Formula, Space group, Case, Theory, Remark, top zone-centre optical mode [cm⁻¹], measured
BMg₃N₃, P4/mmm, at a pressure of 10 GPa, r²SCAN, without LO-TO splitting, 1831, -
NiO₄Ta, I4₁md, -, r²SCAN+U, without LO-TO splitting, 849, -
Cu₂HgSeSiTe₃, Cm, "-3.6% [100] uniaxial strain, lateral dimensions fixed", PET-OMAD-S (machine-learned potential), without LO-TO splitting, 384, -
anatase-type O₂Sn, I4₁/amd, -, PET-OMat-S (machine-learned potential), without LO-TO splitting, 699, "O2Sn (rutile, P42/mnm): highest zone-centre phonon = 782 cm⁻¹ (single crystal, B2g, Raman active)"
PtS₂Se₂Ti, P3̄m1, at a pressure of 6 GPa, BEEF-vdW, without LO-TO splitting, 340, -
CrB-type SiY, -, -, GGA-PBEsol, without LO-TO splitting, 348, -
Ba₂GaZn, P4/mmm, -, GGA-PBEsol, without LO-TO splitting, 110, -
bunsenite (NiO), -, -, DFT-LDA, without LO-TO splitting, 371, "highest zone-centre phonon = 399 cm⁻¹ (at room temperature, by infrared reflectivity, on a single crystal)"
C₃NbTaV, P3̄m1, -, GGA-PBEsol, without LO-TO splitting, 692, -
CoNi8, I4/mmm, -, EAM (force field), without LO-TO splitting, 275, -
NaSi, C2/c, -, r²SCAN, without LO-TO splitting, 504, "highest zone-centre phonon = 480 cm⁻¹ (powder, Raman at ambient conditions)"
stannite Cu2HgSiTe4, I-42m, -, r²SCAN, without LO-TO splitting, 351, -
orthorhombic GePt, -, "(100) biaxial strain, ε = +1.5%", HSE, without LO-TO splitting, 255, -
Cl₂Cs₂F₄Ti, C2/m, -, GGA-PBEsol, without LO-TO splitting, 585, -
CO₂, Pbcn, at a pressure of 1.5 GPa, vdW-DF3-opt2, without LO-TO splitting, 2408, "CO2 (alpha-CO2 (cubic), Pa-3): highest zone-centre phonon = 2344 cm⁻¹ (film, 65 K, infrared transmission spectroscopy)"
AlInPSb, Pmm2, at the lattice parameters of InAlAsSb, PET-MAD-S 1.6 (machine-learned potential), without LO-TO splitting, 372, -
Cd2SiSeS3, P1, -, r²SCAN, without LO-TO splitting, 511, -
Ag₂GeMgSe₄, I4̄, -, PET-OMat-S (machine-learned potential), without LO-TO splitting, 264, -
Ag₃InTe₄Ti, P4̄3m, -, r²SCAN+rVV10, has imaginary modes; without LO-TO splitting, 263, -
BaO₄Sr₂Zn, Cmcm, -, r²SCAN, has imaginary modes; without LO-TO splitting, 584, -
Al₂As₄BIn, Amm2, -, r²SCAN, without LO-TO splitting, 524, -
Ga₅Zr₃, Pmmm, -, HSE, without LO-TO splitting, 248, -
SrPtZn, P4/nmm, -, PET-MAD-S 1.6 (machine-learned potential), without LO-TO splitting, 174, -
AgIrSc₂, P4/mmm, -, MACE-MPA-0 (machine-learned potential), without LO-TO splitting, 239, -